orthorhombic-II HfO2 by LDA => calculated smallest valence-to-conduction band gap at the same k-point 3.341 eV [expt.: HfO2 (phase not stated): smallest direct gap = 5.9 eV]
monoclinic InBr3 [C2/m] by r2SCAN+rVV10 with independent particles and HSE06's gap, where absorption reaches 1 per μm (remark: by direct transitions alone, 0.18 eV above the indirect gap) => optical absorption edge taken at α = 1 μm⁻¹ 3.86 eV
bismutocolumbite (BiNbO4), N atom occupying an O lattice site (2-fold site), 1-in-32 replacement by HSE06 => calculated occupied-unoccupied gap 2.183 eV, net spin magnetization integrated over the cell 1 μ_B, maximum local spin moment 0.653 μ_B
LiB [P6/mmm] by r2SCAN+rVV10 => density ρ 1.30 g/cm3, energy relative to competing phases 133 meV per atom, atomization energy per atom 4.06 eV atom⁻¹, D(E_F) 0.14 per eV per atom
AgHg2AlS4 [I-42m] by r2SCAN+rVV10 => density ρ 5.95 g/cm3, energy relative to competing phases 27 meV per atom, atomization energy per atom 3.13 eV atom⁻¹
rhombohedral InCrO3 [R3c] by r2SCAN+U, averaged at 300 K => average hole effective mass 3.37 m_0
cubic LiSc3O [Pm-3m] by r²SCAN => largest site-resolved magnetic moment 0.14 μ_B, magnetic polarization J 0.14 T, modulus of the electron spin polarization P(E_F) 46 %, energy advantage of parallel spin alignment over the best alternative arrangement 5 meV per magnetic atom
tetragonal Cs2Tl3I7 [P4/mmm] by HSE06 => calculated E_g 2.14 eV
tetragonal TlFeSe2 [I-4m2] by r²SCAN => density ρ 6.76 g/cm3, energy relative to competing phases 56 meV per atom, atomization energy per atom 3.38 eV atom⁻¹
wurtzite BP by WC => average volume per atom 11.6 Å3/atom [expt.: BP (F-43m): volume = 11.68 Å³/atom (diffraction)]
cubic TaOs3 [Pm-3m] by r²SCAN => density ρ 20.94 g/cm3, atomization energy per atom 8.23 eV atom⁻¹, D(E_F) 0.97 per eV per atom
half-Heusler TiIrSb by r²SCAN => high-frequency relative permittivity 16.21, frequency of the lowest-lying optic mode at the zone centre 192 cm⁻¹, ω_max(Γ) with LO–TO splitting 264 cm⁻¹, average polar-mode frequency ⟨ω⟩ 206 cm⁻¹